Calculated properties

| formula | space group | system | functional | remark | maximum zone-center phonon frequency (no LO-TO splitting) [1/cm] | experiment |
|---|---|---|---|---|---|---|
| Mg2FeH6 | Fm-3m | - | r2SCAN | without LO-TO splitting | 1984 | highest zone-centre phonon = 1873 cm⁻¹ (Raman and inelastic neutron scattering) |
| Al2SiTe | I-42d | - | HSE06+D3 | without LO-TO splitting | 495 | - |
| RbB3S5 | P1 | - | PET-OMat-S (machine-learned potential) | without LO-TO splitting | 943 | - |
| BaSrGeS4 | P21/m | - | r2SCAN+rVV10 | has imaginary modes; without LO-TO splitting | 416 | - |
| Ni3CuAl4 | P4/mmm | - | optPBE-vdW | without LO-TO splitting | 347 | - |
| SrAg2Se2 | I4/mmm | - | N12 | without LO-TO splitting | 164 | - |
| FeCo4Pt | P6/mmm | - | PBEsol | without LO-TO splitting | 304 | - |
| Mg3Rh2CuIn3 | P-62m | - | PET-OMat-S (machine-learned potential) | without LO-TO splitting | 265 | - |
| VPtO4 | I4_1md | - | r2SCAN | not the ground state; without LO-TO splitting | 768 | - |
| strontium hexafluorogermanate (SrGeF6) | Fm-3m | - | HSE06 | without LO-TO splitting | 660 | - |
| Ge3Si2 | I4_1/amd | - | GFN1-xTB (tight binding) | without LO-TO splitting | 427 | - |
| AgAu5In2 | Pmm2 | - | MACE-MPA-0 (machine-learned potential) | without LO-TO splitting | 130 | - |
| La3AuS6 | P-1 | -3.6% biaxial strain in the (001) plane | HSE06 | without LO-TO splitting | 371 | - |
| InCr(BO3)2 | R-3 | - | r2SCAN+U | without LO-TO splitting | 1253 | - |
| TaNb5Ir2 | I4/mmm | - | PBEsol | without LO-TO splitting | 236 | - |
| Ni2ScGe2 | I4/mmm | - | r2SCAN | without LO-TO splitting | 278 | - |
| Ba3Mn2S7 | I4/mmm | - | r2SCAN | without LO-TO splitting | 316 | - |
| Al5PAs4 | I-4m2 | - | GFN1-xTB (tight binding) | without LO-TO splitting | 411 | - |
| CaMg2Se3 | Immm | - | r2SCAN | without LO-TO splitting | 249 | - |
| NbV3C4 | Pm-3m | - | r2SCAN | without LO-TO splitting | 717 | - |
| Al3As2Sb | Cmc2_1 | - | PBEsol | without LO-TO splitting | 362 | - |
| SrSnSeO6 | P312 | on the lattice of CaSnSeO6 | r2SCAN | without LO-TO splitting | 728 | - |
| YSc4 | I4/mmm | - | PBEsol | without LO-TO splitting | 199 | - |
| calcium nitride (Ca3N2) | P-3m1 | -2.4% (10-10) biaxial strain | PBEsol | without LO-TO splitting | 421 | - |
| YZrFeAl3 | R3m | - | PBEsol | without LO-TO splitting | 422 | - |
| ZnMn3O10 | P1 | - | r2SCAN+U+rVV10 | without LO-TO splitting | 1602 | - |
| Nb6Cu3Ag | Amm2 | -2.25% (010) biaxial strain | PBEsol | without LO-TO splitting | 266 | - |
| As2OSeS | P1 | - | HSE06 | without LO-TO splitting | 782 | - |
| Cd5S4Se | R3m | external pressure of 2 GPa | PET-OMat-S (machine-learned potential) | without LO-TO splitting | 294 | - |
| LaCoTeO6 | P312 | - | r2SCAN+U | without LO-TO splitting | 721 | - |
| ScTi2As | Cmcm | - | MACE-MPA-0 (machine-learned potential) | without LO-TO splitting | 210 | - |
| BaRuVO6 | P312 | - | r2SCAN | has imaginary modes; without LO-TO splitting | 695 | - |